Simulation summary

Measurements on MgTe (P63mc) find a volume of 33.00 Å³/atom (diffraction). At the r²SCAN+rVV10 level, MgTe (space group No. 216) shows an atomic volume of 33.4 Å³ per atom.
According to HSE06+D3, Bi4Te3S3 (space group No. 160) has an atomic volume of 28.3 Å³ per atom.
According to r2SCAN, hexagonal delafossite CuYO2 (+0.8% uniaxial strain along [0001]) has an atomic volume of 15.3 Å³ per atom.
According to r2SCAN, Ge2WO5 (space group P1) has an atomic volume of 14.9 Å³ per atom.
In the lab, CuAlO2 (P63/mmc) shows a volume of 9.99 Å³/atom (diffraction). At the r²SCAN+U+rVV10 level, 2H-CuAlO2 (space group P63/mmc) shows an atomic volume of 9.8 Å³ per atom.
According to r²SCAN+rVV10, LiFrSe (space group No. 129) has an atomic volume of 29.6 Å³ per atom.
At the PBEsol level, β-V2N (space group P-31m) shows an atomic volume of 10.2 Å³ per atom.
According to HSE06, AgHg2Ga (space group R3m) has an atomic volume of 20.9 Å³ per atom.